DFT results

| crystal | space group | observed | functional | remark | result |
|---|---|---|---|---|---|
| GeSiS$_{3}$ | P2$_{1}$/c | - | r2SCAN and r2SCAN+rVV10 | - | ion-clamped dielectric constant 5.85; phonon contribution to the static permittivity 4.98; real part of the refractive index 2.42; optical birefringence 0.343; sub-bandgap reflectance 0.172; high-frequency polarizability α$_{∞}$ 17.1 Å³ per formula unit |
| SrCN$_{2}$ | I4/mcm | - | r2SCANh | - | ion-clamped dielectric constant 3.50; lowest Γ-point optical vibrational wavenumber 120 cm^-1; maximum phonon frequency ω$_{max}$ at Γ (with NAC) 2133 cm^-1 |
| BaTa$_{2}$O$_{6}$ | P-31m | - | HSE06 hybrid DFT | - | ion-clamped dielectric constant 3.52; real part of the refractive index 1.88; optical birefringence 0.215; sub-bandgap reflectance 0.093; high-frequency polarizability α$_{∞}$ 15.3 Å³ per formula unit |
| SrLaFeTiO6 | F-43m | - | HSE06 hybrid DFT | - | ion-clamped dielectric constant 5.10; real part of the refractive index 2.26; optical birefringence 0.000; sub-bandgap reflectance 0.149; high-frequency polarizability α$_{∞}$ 16.6 Å³ per formula unit |
| Cs$_{2}$Al$_{2}$As$_{2}$O$_{7}$ | Imm2 | - | r2SCAN meta-GGA | - | ion-clamped dielectric constant 2.79; phonon contribution to the static permittivity 3.88; real part of the refractive index 1.67; optical birefringence 0.048; sub-bandgap reflectance 0.063; high-frequency polarizability α$_{∞}$ 21.9 Å³ per formula unit |
| Bi$_{3}$B$_{5}$O$_{12}$ | Pnma | - | r2SCAN and r2SCAN+rVV10 | - | ion-clamped dielectric constant 3.83; phonon contribution to the static permittivity 9.92; real part of the refractive index 1.96; optical birefringence 0.114; sub-bandgap reflectance 0.105; high-frequency polarizability α$_{∞}$ 26.9 Å³ per formula unit |
| langasite-type Sr$_{3}$Al$_{3}$TaSi$_{2}$O$_{14}$ | - | - | r2SCAN meta-GGA | - | ion-clamped dielectric constant 3.04; phonon contribution to the static permittivity 7.81; real part of the refractive index 1.74; optical birefringence 0.027; sub-bandgap reflectance 0.073; high-frequency polarizability α$_{∞}$ 28.4 Å³ per formula unit |
| Na$_{2}$(H$_{2}$SeO$_{3}$)(SeO$_{4}$)·H$_{2}$O | Cmc2$_{1}$ | - | r2SCAN meta-GGA | has imaginary modes | ion-clamped dielectric constant 2.57; real part of the refractive index 1.60; optical birefringence 0.044; sub-bandgap reflectance 0.054; high-frequency polarizability α$_{∞}$ 15.0 Å³ per formula unit; wavenumber of the highest-lying longitudinal polar phonon 3777 cm^-1 |
| LaSeF | P6$_{3}$/mmc | - | r2SCAN meta-GGA | - | ion-clamped dielectric constant 5.78; phonon contribution to the static permittivity 13.0; real part of the refractive index 2.40; optical birefringence 0.095; sub-bandgap reflectance 0.170; high-frequency polarizability α$_{∞}$ 9.34 Å³ per formula unit |
| Bi$_{2}$Ti$_{2}$O$_{7}$ | C2/m | - | r2SCAN meta-GGA | - | ion-clamped dielectric constant 5.05; phonon contribution to the static permittivity 19.6; real part of the refractive index 2.25; optical birefringence 0.101; sub-bandgap reflectance 0.147; high-frequency polarizability α$_{∞}$ 22.0 Å³ per formula unit |
| tetragonal BaTiO$_{3}$ | P4mm | electronic permittivity = 5.3 (tetragonal perovskite, single crystal, ellipsometry), refractive index = 2.4 (average index), size of the birefringence = 0.064 (single crystal, at 600 nm) | HSE06 hybrid DFT | - | ion-clamped dielectric constant 4.99; real part of the refractive index 2.23; optical birefringence 0.105; sub-bandgap reflectance 0.146; high-frequency polarizability α$_{∞}$ 8.85 Å³ per formula unit |
| Ca$_{2}$SnVO$_{6}$ | P2$_{1}$/c | - | r2SCAN+U and HSE06 | - | ion-clamped dielectric constant 4.46; phonon contribution to the static permittivity 20.0; real part of the refractive index 2.11; optical birefringence 0.051; sub-bandgap reflectance 0.128; high-frequency polarizability α$_{∞}$ 14.8 Å³ per formula unit |